[PBEsol] FeB-type HfB (Pnma): minimum optical phonon frequency ω_min at the Γ point (imaginary modes negative) = 125.0 1/cm, mean linear expansion coefficient α at 300 K = 5.612 10⁻⁶/K, average Grüneisen parameter at 300 K = 1.346, C_p at 300 K = 39.92 J/(mol K), S_298.15 = 43.76 J/(mol K)
[PBEsol] Al5As4Sb (I-4m2): minimum optical phonon frequency ω_min at the Γ point (imaginary modes negative) = 57.41 1/cm, mean linear expansion coefficient α at 300 K = 3.240 10⁻⁶/K, average Grüneisen parameter at 300 K = 0.430, C_p at 300 K = 222.6 J/(mol K), S_298.15 = 296.7 J/(mol K)
[r²SCAN] PbFCl-type LaSeF (P4/nmm): minimum optical phonon frequency ω_min at the Γ point (imaginary modes negative) = 82.98 1/cm, mean linear expansion coefficient α at 300 K = 14.56 10⁻⁶/K, α_⊥c(300 K) = 15.27 10⁻⁶/K, c-axis coefficient of thermal expansion (CTE) at 300 K = 13.15 10⁻⁶/K, average Grüneisen parameter at 300 K = 2.034, C_p at 300 K = 72.45 J/(mol K)
[PET-OMAD-S (machine-learned potential)] BeCu₂GeS₄ (I4̄2m): minimum optical phonon frequency ω_min at the Γ point (imaginary modes negative) = 105.4 1/cm, mean linear expansion coefficient α at 300 K = 7.425 10⁻⁶/K, average Grüneisen parameter at 300 K = 0.906, C_p at 300 K = 173.36 J/(mol K), S_298.15 = 210.08 J/(mol K)
[r²SCAN] ordered Cd₀.₅Hg₀.₅Te (I4̄2d): minimum optical phonon frequency ω_min at the Γ point (imaginary modes negative) = 21.68 1/cm, average Grüneisen parameter at 300 K = 0.615, C_p at 300 K = 49.06 J/(mol K), S_298.15 = 102.20 J/(mol K)
[PET-OMAD-S (machine-learned potential)] baddeleyite-type HfO₂, pressurized to 2 GPa: minimum optical phonon frequency ω_min at the Γ point (imaginary modes negative) = 130.8 1/cm, mean linear expansion coefficient α at 300 K = 9.530 10⁻⁶/K, average Grüneisen parameter at 300 K = 1.541, C_p at 300 K = 57.45 J/(mol K), S_298.15 = 55.47 J/(mol K) [experiment: HfO2 (P21/c) at ambient pressure: heat capacity = 60.3 J/(mol K) (298.15 K, evaluated compilation); HfO2 (monoclinic, P21/c) at ambient pressure: linear thermal expansion coefficient = 6.5 10⁻⁶/K (273 to 673 K), standard entropy = 59.4 J/(mol K) (298 K)]
[PET-OMAD-S (machine-learned potential)] Al2In3N5 (Imm2): minimum optical phonon frequency ω_min at the Γ point (imaginary modes negative) = 83.74 1/cm, mean linear expansion coefficient α at 300 K = 3.312 10⁻⁶/K, average Grüneisen parameter at 300 K = 0.683, C_p at 300 K = 181.2 J/(mol K), S_298.15 = 183.5 J/(mol K)
[r²SCAN] MgY₃C (Pm3̄m): minimum optical phonon frequency ω_min at the Γ point (imaginary modes negative) = 109.0 1/cm, mean linear expansion coefficient α at 300 K = 8.033 10⁻⁶/K, average Grüneisen parameter at 300 K = 1.040, C_p at 300 K = 119.55 J/(mol K), S_298.15 = 165.20 J/(mol K)
[r²SCAN] TaSn (P213): minimum optical phonon frequency ω_min at the Γ point (imaginary modes negative) = 72.47 1/cm, mean linear expansion coefficient α at 300 K = 8.496 10⁻⁶/K, average Grüneisen parameter at 300 K = 1.969, C_p at 300 K = 49.22 J/(mol K), S_298.15 = 77.34 J/(mol K)
[PET-OMAD-S (machine-learned potential)] Li₂PdSb (F4̄3m): minimum optical phonon frequency ω_min at the Γ point (imaginary modes negative) = 135.4 1/cm, mean linear expansion coefficient α at 300 K = 19.51 10⁻⁶/K, average Grüneisen parameter at 300 K = 1.734, C_p at 300 K = 92.52 J/(mol K), S_298.15 = 122.80 J/(mol K)
[PET-OMAD-S (machine-learned potential)] Hf₂MoRu (P4/mmm): minimum optical phonon frequency ω_min at the Γ point (imaginary modes negative) = 98.50 1/cm, mean linear expansion coefficient α at 300 K = 7.981 10⁻⁶/K, α_⊥c(300 K) = 8.245 10⁻⁶/K, c-axis coefficient of thermal expansion (CTE) at 300 K = 7.454 10⁻⁶/K, average Grüneisen parameter at 300 K = 1.687, C_p at 300 K = 97.40 J/(mol K)
[PBEsol] TiTaNbAl (F4̄3m): minimum optical phonon frequency ω_min at the Γ point (imaginary modes negative) = 138.3 1/cm, mean linear expansion coefficient α at 300 K = 7.004 10⁻⁶/K, average Grüneisen parameter at 300 K = 1.449, C_p at 300 K = 95.48 J/(mol K), S_298.15 = 126.40 J/(mol K)
[PET-OMAD-S (machine-learned potential)] AgIn₃As₂Se₂ (P4̄m2): minimum optical phonon frequency ω_min at the Γ point (imaginary modes negative) = 37.12 1/cm, mean linear expansion coefficient α at 300 K = 3.207 10⁻⁶/K, average Grüneisen parameter at 300 K = 0.352, C_p at 300 K = 191.68 J/(mol K), S_298.15 = 333.12 J/(mol K)
[r²SCAN] CdSbP (I212121): minimum optical phonon frequency ω_min at the Γ point (imaginary modes negative) = 50.04 1/cm, mean linear expansion coefficient α at 300 K = 8.323 10⁻⁶/K, average Grüneisen parameter at 300 K = 0.658, C_p at 300 K = 70.44 J/(mol K), S_298.15 = 114.81 J/(mol K)
[PBEsol] AgBaAs (P6̄m2): minimum optical phonon frequency ω_min at the Γ point (imaginary modes negative) = 77.78 1/cm, mean linear expansion coefficient α at 300 K = 15.14 10⁻⁶/K, α_⊥c(300 K) = 12.33 10⁻⁶/K, c-axis coefficient of thermal expansion (CTE) at 300 K = 20.76 10⁻⁶/K, average Grüneisen parameter at 300 K = 1.539, C_p at 300 K = 74.76 J/(mol K)
[PBEsol] stannite-type Cu₂ZnGeSe₄: minimum optical phonon frequency ω_min at the Γ point (imaginary modes negative) = 60.90 1/cm, mean linear expansion coefficient α at 300 K = 7.893 10⁻⁶/K, average Grüneisen parameter at 300 K = 0.898, C_p at 300 K = 190.40 J/(mol K), S_298.15 = 293.84 J/(mol K)
[r²SCAN] ScYAuAg (F4̄3m): minimum optical phonon frequency ω_min at the Γ point (imaginary modes negative) = 51.60 1/cm, mean linear expansion coefficient α at 300 K = 14.89 10⁻⁶/K, average Grüneisen parameter at 300 K = 2.164, C_p at 300 K = 101.96 J/(mol K), S_298.15 = 191.60 J/(mol K)
[PET-OMAD-S (machine-learned potential)] Mo₃Al₅ (Cmmm): minimum optical phonon frequency ω_min at the Γ point (imaginary modes negative) = 145.6 1/cm, mean linear expansion coefficient α at 300 K = 10.31 10⁻⁶/K, average Grüneisen parameter at 300 K = 1.999, C_p at 300 K = 179.84 J/(mol K), S_298.15 = 198.00 J/(mol K)
[PBEsol] GeSi₅ (P3m1): minimum optical phonon frequency ω_min at the Γ point (imaginary modes negative) = 84.18 1/cm, mean linear expansion coefficient α at 300 K = 2.734 10⁻⁶/K, α_⊥c(300 K) = 2.602 10⁻⁶/K, c-axis coefficient of thermal expansion (CTE) at 300 K = 2.997 10⁻⁶/K, average Grüneisen parameter at 300 K = 0.441, C_p at 300 K = 123.12 J/(mol K)
[r²SCAN] Cu3Au-type VIr₃: minimum optical phonon frequency ω_min at the Γ point (imaginary modes negative) = 120.0 1/cm, mean linear expansion coefficient α at 300 K = 6.869 10⁻⁶/K, average Grüneisen parameter at 300 K = 2.517, C_p at 300 K = 97.44 J/(mol K), S_298.15 = 132.00 J/(mol K)
[r²SCAN] MgWO₄ (Cmcm): minimum optical phonon frequency ω_min at the Γ point (imaginary modes negative) = 91.23 1/cm, mean linear expansion coefficient α at 300 K = 10.53 10⁻⁶/K, average Grüneisen parameter at 300 K = 0.851, C_p at 300 K = 110.04 J/(mol K), S_298.15 = 114.18 J/(mol K) [experiment: MgWO4 (P2/c): linear thermal expansion coefficient = 8.26 10⁻⁶/K (along b, 303 to 873 K, high-temperature powder XRD), heat capacity = 109.89 J/(mol K) (298 K); MgWO4 (monoclinic, P2/c): standard entropy = 101 J/(mol K) (298 K)]
[r²SCAN] RuIr₃ (Pmmm): minimum optical phonon frequency ω_min at the Γ point (imaginary modes negative) = 134.7 1/cm, mean linear expansion coefficient α at 300 K = 6.575 10⁻⁶/K, average Grüneisen parameter at 300 K = 2.542, C_p at 300 K = 99.04 J/(mol K), S_298.15 = 136.04 J/(mol K)
[PET-OMAD-S (machine-learned potential)] TiRuTe (F4̄3m): minimum optical phonon frequency ω_min at the Γ point (imaginary modes negative) = 198.5 1/cm, mean linear expansion coefficient α at 300 K = 8.920 10⁻⁶/K, average Grüneisen parameter at 300 K = 1.717, C_p at 300 K = 71.07 J/(mol K), S_298.15 = 95.49 J/(mol K)
[PET-OMAD-S (machine-learned potential)] Sc3In2YN6 (P2/m): minimum optical phonon frequency ω_min at the Γ point (imaginary modes negative) = 123.2 1/cm, mean linear expansion coefficient α at 300 K = 10.09 10⁻⁶/K, average Grüneisen parameter at 300 K = 2.020, C_p at 300 K = 246.7 J/(mol K), S_298.15 = 245.0 J/(mol K)
[PBEsol] TaAs (I4₁md), pressurized to 8 GPa: minimum optical phonon frequency ω_min at the Γ point (imaginary modes negative) = 131.6 1/cm, mean linear expansion coefficient α at 300 K = 5.049 10⁻⁶/K, average Grüneisen parameter at 300 K = 1.457, C_p at 300 K = 46.20 J/(mol K), S_298.15 = 57.60 J/(mol K)
[PET-OMAD-S (machine-learned potential)] Sr₃S₂Se (P3̄m1): minimum optical phonon frequency ω_min at the Γ point (imaginary modes negative) = 82.64 1/cm, mean linear expansion coefficient α at 300 K = 13.41 10⁻⁶/K, α_⊥c(300 K) = 12.56 10⁻⁶/K, c-axis coefficient of thermal expansion (CTE) at 300 K = 15.11 10⁻⁶/K, average Grüneisen parameter at 300 K = 1.340, C_p at 300 K = 145.74 J/(mol K)
[r²SCAN] SnHf₂SiO₈ (Immm): minimum optical phonon frequency ω_min at the Γ point (imaginary modes negative) = 57.77 1/cm, mean linear expansion coefficient α at 300 K = 4.135 10⁻⁶/K, average Grüneisen parameter at 300 K = 1.072, C_p at 300 K = 217.1 J/(mol K), S_298.15 = 199.6 J/(mol K)
[r²SCAN] YAlO₃ (P2₁/m): minimum optical phonon frequency ω_min at the Γ point (imaginary modes negative) = 92.43 1/cm, mean linear expansion coefficient α at 300 K = 3.561 10⁻⁶/K, average Grüneisen parameter at 300 K = 0.675, C_p at 300 K = 90.10 J/(mol K), S_298.15 = 80.80 J/(mol K) [experiment: YAlO3 (Pnma): heat capacity = 91.3 J/(mol K) (298 K, quoted from Aggarwal et al.); YAlO3 (perovskite, Pnma): linear thermal expansion coefficient = 9 10⁻⁶/K (single crystal)]
[r²SCAN] half-Heusler HfCoBi: minimum optical phonon frequency ω_min at the Γ point (imaginary modes negative) = 149.9 1/cm, mean linear expansion coefficient α at 300 K = 8.286 10⁻⁶/K, average Grüneisen parameter at 300 K = 1.673, C_p at 300 K = 72.06 J/(mol K), S_298.15 = 106.50 J/(mol K)
[r²SCAN] tetragonal GeP: minimum optical phonon frequency ω_min at the Γ point (imaginary modes negative) = 213.2 1/cm, mean linear expansion coefficient α at 300 K = 12.02 10⁻⁶/K, α_⊥c(300 K) = 15.19 10⁻⁶/K, c-axis coefficient of thermal expansion (CTE) at 300 K = 5.672 10⁻⁶/K, average Grüneisen parameter at 300 K = 1.412, C_p at 300 K = 46.58 J/(mol K) [experiment: GeP (C2/m): heat capacity = 44.36 J/(mol K) (298.15 K, low-temperature calorimetry)]
[r²SCAN] MgBeGe₂As₄ (I4̄): minimum optical phonon frequency ω_min at the Γ point (imaginary modes negative) = 88.07 1/cm, mean linear expansion coefficient α at 300 K = 5.676 10⁻⁶/K, average Grüneisen parameter at 300 K = 0.690, C_p at 300 K = 178.80 J/(mol K), S_298.15 = 231.20 J/(mol K)
[PET-OMAD-S (machine-learned potential)] TiTaWAl (F-43m): minimum optical phonon frequency ω_min at the Γ point (imaginary modes negative) = 146.7 1/cm, mean linear expansion coefficient α at 300 K = 7.223 10⁻⁶/K, average Grüneisen parameter at 300 K = 1.595, C_p at 300 K = 92.76 J/(mol K), S_298.15 = 123.40 J/(mol K)